Calculated properties

r2SCAN run on UB4 (P4/mbm) finished: largest atomic moment = 1.85 μB, magnetisation = 0.00 T, size of the spin polarisation at Fermi level = 0.00 %, lead of parallel spins over the best other order = -47 meV per magnetic atom
r2SCAN+rVV10 run on CoHf2SrP4 (P21/m) finished: calculated band gap = 0.00 eV
PBEsol run on Tl2Te (Fm-3m) finished: shear modulus = 1 GPa, Young's modulus = 4 GPa
r2SCAN+rVV10 run on GaZnAgTe3 (I-42d), (001)-oriented surface finished: surface energy = 0.48 J/m2
revPBE+D3 run on zinc-blende CuCl (remark: without LO-TO splitting) finished: highest zone-center phonon frequency = 170 cm-1; vs observed: highest zone-centre phonon = 166 cm⁻¹ (4.2 K, inelastic neutron scattering)
r2SCAN run on Zn12Er (I4/mmm), (101)-oriented surface, Zn-terminated, with 4 Zn beneath finished: work function = 4.44 eV
r2SCAN run on NdTa3O9 (P21/m) finished: mean Bader charge (Nd) = 2.29 e, mean Bader charge (Ta) = 3.05 e, mean Bader charge (O) = -1.27 e
r2SCAN run on AlGaAuZr (Pmmm) finished: states at the Fermi level = 0.38 per eV per atom
HSE06+BSE run on chromatite (CrCaO4) finished: binding energy of the lowest direct exciton = 2.199 eV, energy of the lowest bright exciton = 2.006 eV
r2SCAN run on ZnPb3Se3Te (R3m) finished: formation energy = -0.54 eV/atom
r2SCAN+rVV10 run on Cs3CuBr5 (Ibam) finished: net magnetic moment = 0.11 μB/atom
r2SCAN+rVV10 run on CH6Br3CaP (P1) finished: energy above hull = 7 meV/atom, cohesive energy = 3.42 eV/atom, density = 2.51 g/cm³
HSE06+SOC run on PbPo (Fm-3m), electron carriers finished: highest power factor over relaxation time (300 K) = 20 ×10¹⁰ W/(m K² s), highest power factor over relaxation time (600 K) = 56 ×10¹⁰ W/(m K² s), highest power factor over relaxation time (900 K) = 100 ×10¹⁰ W/(m K² s)
PBEsol run on Mo2Nb (Cmcm) finished: lowest optical phonon at the zone centre (negative if imaginary) = 143.4 cm⁻¹
r2SCAN with HSE06 band edges run on CdAg2SiS4 (Pmn21), S antisite on the Cd site (S(Cd)), under the most favorable growth conditions for the defect finished: formation energy with Fermi level in mid gap = 1.37 eV
HSE06 run on C16H13NO3S2 (P21) finished: calculated band gap = 3.36 eV
r2SCAN with HSE06 band edges run on Ho on GaAs(110) (remark: this method failed a lab check: a barrier's change between two contacts on one III–V crystal; this method failed a lab check: a barrier's change between two nitrides or other such compounds on Si or Ge; 4f levels left out) finished: electron barrier = 0.665 eV, hole barrier = 0.560 eV; vs observed: Ho on GaAs: Schottky barrier for electrons = 0.74 eV (film, 1e+16 carriers per cm³, MOCVD-grown GaAs, metal deposited in UHV, I-V)
r2SCAN+rVV10 run on Al2CdTe3Se (P1) finished: energy above hull = 11 meV/atom, cohesive energy = 3.36 eV/atom, density = 4.87 g/cm³, formation energy with spin-orbit coupling = -0.636 eV/atom
r2SCAN+rVV10 with HSE06 band edges run on Te2SO7 (110) [Pmn21] with an YPt2 (111) [Fd-3m] overlayer (remark: this method failed a lab check: a barrier's change between two metals on one substrate) finished: electron barrier = 1.25 eV, hole barrier = 3.58 eV
PBEsol run on GaInAg2Te4 (I-4) finished: volume = 31.4 Å³/atom
r2SCAN with HSE06 band edges run on RbZn2HP2O8 (P-1), O self-interstitial (O(i)) finished: transition level above valence band (+1/0) = 1.18 eV, transition level below conduction band (+1/0) = 4.77 eV, transition level above valence band (-1/-2) = 4.10 eV, transition level below conduction band (-1/-2) = 1.86 eV
r2SCAN+rVV10 run on SnEu3I8 (R-3m) finished: magnetisation = 0.48 T
r2SCAN run on AgMnBaP (P4/nmm) finished: volume = 23.9 Å³/atom
r2SCAN run on NiCrP (Pnma), (001)-oriented surface, Cr-terminated, with P beneath finished: outer atoms move out from slab middle (Cr) = -0.03 Å
PBEsol+SOC run on MnLi2Br2Cl2 (Cmmm), superlattice with a 1 + 1 repeat finished: net magnetic moment = 0.71 μB/atom
r2SCAN+rVV10 run on C13H8BrClFNO (P-1) finished: mean Bader charge (F) = -0.70 e
r2SCAN+rVV10 with HSE06 band edges run on In2Se3 (Cc), N atom occupying a Se lattice site (N(Se)), Wyckoff 4a (0.14, 0.27, 0.9), at the chemical potential limit that most favors the defect (remark: further charges may be stable) finished: formation energy with Fermi level at valence band top (charge +1) = 3.48 eV, formation energy with Fermi level at valence band top (charge 0) = 3.12 eV, formation energy with Fermi level at valence band top (charge -1) = 3.50 eV
HSE06 run on Sr5SeS4 (I4/mmm) finished: calculated band gap = 3.30 eV
r2SCAN run on Ni5SiBi (P4/mmm) finished: wavelength (dip in reflectance) = 400 nm, reflectance (dip in reflectance) = 39 %
r2SCAN run on HfTiO4 (P21212) finished: lattice thermal conductivity in its best direction at 300 K by the Boltzmann equation in r2SCAN = 6.32 W/(m K)
r2SCAN run on MoTiN2 (P-6m2) finished: bulk modulus = 325 GPa
HSE06+SOC run on CaAl2Si2-type BaCd2As2 (P-3m1), holes finished: highest power factor over relaxation time (with a coefficient of at least 100 microvolt per K, 300 K) = 4.9 ×10¹⁰ W/(m K² s), highest power factor over relaxation time (with a coefficient of at least 100 microvolt per K, 600 K) = 19 ×10¹⁰ W/(m K² s), highest power factor over relaxation time (with a coefficient of at least 100 microvolt per K, 900 K) = 45 ×10¹⁰ W/(m K² s)